zinc-blende indium(III) phosphide, +2% biaxial strain parallel to (111) / PW91 / atomic volume: 27 Å³ per atom; vs experimental value: unstrained InP (F-43m): volume 25.27 Å³/atom (diffraction)
hexagonal Fe4Co5Ga (space group P63/mmc) / r2SCAN meta-GGA / atomic volume: 12 Å³ per atom
L12 Pt3Sn, under 4 GPa / PET-OMAD-S (machine-learned potential) / atomic volume: 16 Å³ per atom; vs experimental value: Pt3Sn (Pm-3m) at ambient pressure: volume 16.00 Å³/atom (diffraction)
CsRbAu2I6 (space group Cm) / HSEsol / atomic volume: 41 Å³ per atom
cubic Sr2NiFeO6 (space group Fm-3m) / r2SCAN+U / atomic volume: 11 Å³ per atom
RbKH2 (space group P4/mmm) / DFT (PBEsol) / atomic volume: 24 Å³ per atom
tetragonal W7Ti (space group P-4m2) / EAM (force field) / atomic volume: 17 Å³ per atom
hexagonal lanthanum polonide (space group P-6m2) / r2SCAN+rVV10 / atomic volume: 37 Å³ per atom
NaThBi4 (space group Cmcm) / r2SCAN+rVV10 / atomic volume: 31 Å³ per atom
cubic ordered Ta0.5Nb0.5W (space group F-43m) / r2SCAN meta-GGA / atomic volume: 17 Å³ per atom
rhombohedral NaNCS (space group R3m) / optB86b-vdW / atomic volume: 19 Å³ per atom; vs experimental value: NaNCS (Pnma): volume 19.36 Å³/atom (diffraction)
trigonal LiMnSe2 (space group P3m1) / r2SCAN+rVV10 / atomic volume: 24 Å³ per atom
AlB2-type zirconium diboride / r2SCAN meta-GGA / atomic volume: 10 Å³ per atom; vs experimental value: volume 10.18 Å³/atom (diffraction)
antiperovskite Sr3NSb (space group Pm-3m), +0.8% biaxial strain in the (111) plane / PET-OMAD-S+D3(BJ) (machine-learned potential) / atomic volume: 26 Å³ per atom
tetragonal PdPt3S4 (space group P42/m) / r2SCAN meta-GGA / atomic volume: 17 Å³ per atom
trigonal Cs6Gd4O9 (space group P-3m1) / r2SCAN meta-GGA / atomic volume: 25 Å³ per atom